Task: estimate the r2SCAN result for AsCa₄Na₄P₃ in P4̄3m.
Answer: density 2.220 g/cm³, average nearest-neighbor distance 2.937 angstrom, unit-cell edge length a 6.799 angstrom, average nearest-neighbor distance around P (CN = 8) 2.937 angstrom and average nearest-neighbor distance around As (CN = 8) 2.963 angstrom

In the lab, Cu2MgSe4Si (Pmn21) shows a volume of 21.98 Å³/atom (293 K, diffraction).
Task: estimate the r2SCAN result for Cu₂MgSe₄Si in I4̄2m.
Answer: atomic volume 21.9 Å³/atom

Q: What does PBEsol give for Ag₅Pt in P4/mmm?
A: The product of resistivity and electron mean free path along the c direction is 12.26 10⁻¹⁶ Ω m².

Task: estimate the r²SCAN+U+rVV10 shifted to the HSE06 gap result for Rb2SrMnI6 in R-3.
Answer: refractive index extrapolated to infinite wavelength 1.89, optical dielectric constant 3.57, RI at 589 nm 1.95, long-wavelength Δn 0.013, birefringence Δn at 589 nm 0.013 and V_d 22

Q: What does PBEsol give for BaP₂SrZn in Cmc2₁?
A: The atomic volume is 25.9 Å³/atom.

Task: estimate the r²SCAN+rVV10 result for AcCs₄Se₈U₃ in R3̄m.
Answer: magnetic moment on the uranium atom 2.74 μB

Q: What does r²SCAN+rVV10 give for F₄N₂O₂Zn(100) in C2/m?
A: The surface energy is 0.25 J m⁻².

Task: estimate the r²SCAN with HSE06 band edges result for a substitutional C impurity at the N site (C_N) in N₁₂P₆SZn₄ in I4̄3m (chemical potentials set by the host's decomposition products).
Answer: formation energy ΔE_f with the Fermi level at the center of the bandgap 1.94 eV